DFT results

Crystal	Symmetry	System	Functional	V/N [Å^3/atom]	experimental value
C11H13Cl2N3O8	#4	-	r2SCAN+rVV10	10.0	-
ordered Ga0.5Al0.5P	#160	-	r2SCAN	20.4	-
CV2	#164	-	r2SCAN	10.8	CV2 (Pbcn): volume = 10.99 Å³/atom (diffraction)
Ba3Sn2O7	#65	biaxial ε_∥ = -1%, (001) plane	rigid-ion Morse (force field)	14.8	-
La3CoGa5	#189	-	PBEsol	21.0	-
MgAg5Sb	#123	-	r2SCAN	19.9	-
LuCuNiGe2	#119	-	MACE-MPA-0 (machine-learned potential)	16.1	-
Pd6Ge2Te	#189	-	r2SCAN+rVV10	15.9	-